KCuMgS2 in P2/c was studied in r²SCAN, where its ΔEf equals -1.18 eV per atom.
Within r²SCAN, ZrSiO4 in #141 (+2% equibiaxial strain in (110)) (remark: without LO-TO splitting) is found to have a maximum zone-center phonon frequency (no LO-TO splitting) of 984 cm⁻¹. Measurements on unstrained ZrSiO4 (zircon, tetragonal, I41/amd) find a highest zone-centre phonon of 1008 cm⁻¹ (Raman spectroscopy).
Cu2S in Pnma was studied in r²SCAN, where its shortest Cu–S distance equals 2.22 angstrom.
Ba4CaMn2MoO12 in #160 was studied in r²SCAN+U, where its ΔEf equals -2.72 eV per atom.